DFT (r2SCAN) run on Ba2YF8 [#12] finished: average Bader charge of Ba = 1.74 e, average Bader charge of Y = 2.43 e, average Bader charge of F = -0.74 e
r²SCAN+U run on Ca3CeTi4O12 [#6] finished: spin polarization at the Fermi level = -98 %
DFT (r2SCAN) run on TiCoPdZn [P4mm] finished: resistivity × MFP, worst axis = 17.8 ×10⁻¹⁶ Ω m², transport spin polarisation = 19 %
DFT (r2SCAN) run on Sc5Hf3N8 [#166], neutral hafnium-site vacancy (V_{Hf}), under hafnium-rich conditions finished: defect formation enthalpy ΔHf = 3.79 eV
DFT (r2SCAN) run on ordered TiGe1.5Si0.5 [#51] finished: minimum Ge–Ge interatomic distance = 2.54 Å, dNN(Ge–Si) = 2.56 Å, dNN(Ti–Ge) = 2.64 Å
r²SCAN + SOC run on NaCl-type silver fluoride, free carriers (electrons) (remark: The undoped crystal's own electrons and holes change the coefficient by 10 μV/K or more up to 10²⁰ per cm³ at 300 K, up to 10²⁰ at 600 K and up to 10²⁰ at 900 K, and the second set's often at heavier doping and lower temperature too. Those values, of which some even have their sign reversed, hang on the overlap, and on giving electrons and holes the same relaxation time. r2SCAN can close a real gap. HSE06 gives these bands a gap of 1.31 eV) finished: thermopower S with 1e+18 carriers/cm³ at 300 K = 37 μV/K, thermopower S with 1e+19 carriers/cm³ at 300 K = 29 μV/K, thermopower S with 1e+20 carriers/cm³ at 300 K = -33 μV/K
r²SCAN + SOC run on Ba5Sn3 [I4/mcm] (remark: The undoped crystal's own electrons and holes change the coefficient by 10 μV/K or more up to 10²⁰ per cm³ at 300 K, up to 10²⁰ at 600 K and up to 10²¹ at 900 K, and the second set's often at heavier doping and lower temperature too. Those values hang on the overlap, and on giving electrons and holes the same relaxation time. r2SCAN can close a real gap. HSE06 gives these bands no gap) finished: intrinsic electrical conductivity divided by the relaxation time at 300 K = 13 ×10¹⁸ per Ω m s, intrinsic electrical conductivity divided by the relaxation time at 600 K = 17 ×10¹⁸ per Ω m s, intrinsic electrical conductivity divided by the relaxation time at 900 K = 21 ×10¹⁸ per Ω m s
DFT-LDA run on Ti6N2O [#162] finished: DOS within ~0.2 eV of EF = 0.922 states/eV per atom
DFT-LDA run on Ti5Mo3C2N2 [#5] finished: DOS within ~0.4 eV of EF = 0.649 states/eV per atom
DFT (r2SCAN) run on Li8N2Te [#109] finished: powder SHG coefficient = 1.12 pm/V, maximum second-order NLO coefficient d for co-polarized fundamental and SH waves = 1.29 pm/V, Miller's ratio = 0.012 pm/V
r²SCAN+U run on SrFeBP2O8(OH)2 [C2/c] finished: elastic tensor component C11 = 188 GPa, elastic tensor component C12 = 51.0 GPa, elastic tensor component C13 = 45.8 GPa, elastic tensor component C22 = 131 GPa, elastic tensor component C23 = 49.6 GPa, elastic tensor component C33 = 184 GPa
DFT-LDA run on Cu3SbTe4 [#42] finished: DOS within ~0.4 eV of EF = 0.448 states/eV per atom
DFT (r2SCAN) run on Sc2W2C3 [#12] finished: L* (CIELAB colour) = 73, CIELAB a* = 0.00, CIE 1976 b* coordinate = 6, C* = 6
r²SCAN with the coupling to phonons run on Mg2ZrN2 [#164] finished: γ (r2SCAN, with SOC correction if any) = 3.63 mJ/(mol K²)
hybrid DFT (HSE06) run on trirutile-type nickel tantalate, after r2SCAN+U structural relaxation finished: theoretical bandgap = 4.42 eV
HSE06 + SOC run on Al2SnO(BO3)2 [#155], hole transport (remark: The holes are so heavy that they may hop rather than move in bands, which the calculation assumes) finished: thermopower S with 1e+18 carriers/cm³ at 300 K = 801 μV/K, thermopower S with 1e+19 carriers/cm³ at 300 K = 602 μV/K, thermopower S with 1e+20 carriers/cm³ at 300 K = 404 μV/K, thermopower S with 1e+21 carriers/cm³ at 300 K = 203 μV/K
DFT (r2SCAN) run on Ca2Zn3Ge [Pmc21] (remark: metallic, and in good metals electrons carry most of the heat) finished: bulk modulus divided by modulus of rigidity = 1.45, longitudinal elastic wave velocity (vl) = 4.76 km s⁻¹, transverse sound velocity = 2.85 km s⁻¹, vm = 3.15 km s⁻¹, TD = 343 K, minimum lattice thermal conductivity = 0.78 W/(m K)
r²SCAN+rVV10, for the best-conducting or the mean polarisation run on La3Mg2P2S2 [R-3m] finished: energy ħω_pl of the lowest plasma resonance (highest-conductivity or mean polarisation) = 1.89 eV
DFT (r2SCAN) run on VMo [#65] finished: resistivity × MFP, worst axis = 6.65 ×10⁻¹⁶ Ω m²
r²SCAN+rVV10 with HSE06 band edges run on rhombohedral Ba2NF(0001)/orthorhombic BaB2Se6(001) heterojunction finished: Ev(Ba2NF) - Ev(BaB2Se6) = 1.35 eV, Ec(Ba2NF) - Ec(BaB2Se6) = 0.60 eV
HSE06 + SOC run on Ba2Ca2P2O [#139], hole transport finished: thermopower S with 1e+18 carriers/cm³ at 300 K = 404 μV/K, thermopower S with 1e+19 carriers/cm³ at 300 K = 218 μV/K, thermopower S with 1e+20 carriers/cm³ at 300 K = 99 μV/K
DFT (r2SCAN) run on MgVTeO6 [#163] finished: electron mass m* in the basal (ab) plane = 2.2 m_e
r²SCAN+D3(BJ) run on (001)-oriented Al12Si surface [#204], 11.4 Å thick finished: work function φ = 4.08 eV
HSE06 + SOC run on ZnSe/GaAs1−xSbx (x = 0.1875) heterostructure grown on GaAs(110) finished: Ev(ZnSe) - Ev(GaAs0.8125Sb0.1875) = -1.255 eV, theoretical energy gap of ZnSe = 2.318 eV, theoretical energy gap of GaAs0.8125Sb0.1875 = 1.042 eV
DFT (r2SCAN) run on TaFeCoNi [Pmmm] finished: shear modulus of elasticity = 115 GPa, Young's modulus E = 295 GPa, Poisson ratio = 0.28, ρ_calc = 12.1 g cm⁻³, bulk modulus −V(∂P/∂V) = 226 GPa, AU = 1.0
HSE06 + SOC run on CaZnGe [#194], free carriers (electrons) finished: thermopower S with 1e+18 carriers/cm³ at 900 K = -29 μV/K, thermopower S with 1e+19 carriers/cm³ at 900 K = -33 μV/K, thermopower S with 1e+20 carriers/cm³ at 900 K = -69 μV/K, thermopower S with 1e+21 carriers/cm³ at 900 K = -145 μV/K
r²SCAN+U run on KCaNpCl6 [#163] finished: E_f = -2.48 eV/atom
harmonic phonons in HSE06 (with PBEsol+U's Born charges) run on Y3VO6 [#148] finished: one-dimensional root-mean-square displacement of oxygen at 298 K (HSE06) = 0.078 Å, average O phonon frequency (HSE06) = 406 cm^-1
DFT (r2SCAN) run on CuAgAuAl [#216] finished: shear modulus of elasticity = 30.4 GPa, Young's modulus E = 85.1 GPa, Poisson ratio = 0.40, ρ_calc = 10.9 g cm⁻³, bulk modulus −V(∂P/∂V) = 140 GPa, AU = 13
PET-OMat-S+D3(BJ) (machine-learned potential) run on C2H7NS [Cc] finished: average volume per atom = 9.3 Å³/atom [measured: volume 9.54 Å³/atom (193 K, diffraction)]
DFT (PBEsol) run on La2PtPdP2 [#187] finished: min. optical phonon freq. at Γ (imag. as negative) = 43.85 cm^-1, ρph(300 K) in the ab plane = 37.29 μΩ cm, e-ph resistivity at 300 K (I ∥ c) = 163.5 μΩ cm, electron-phonon coupling constant λ = 0.237, electron MFP at 300 K = 7.927 nm
DFT (r2SCAN) run on CeNp3O8 [#65] finished: electron mass parallel to the c-axis = 9.0 m_e, electron effective mass along the b axis = 15 m_e, electron m* (∥ a) = 20 m_e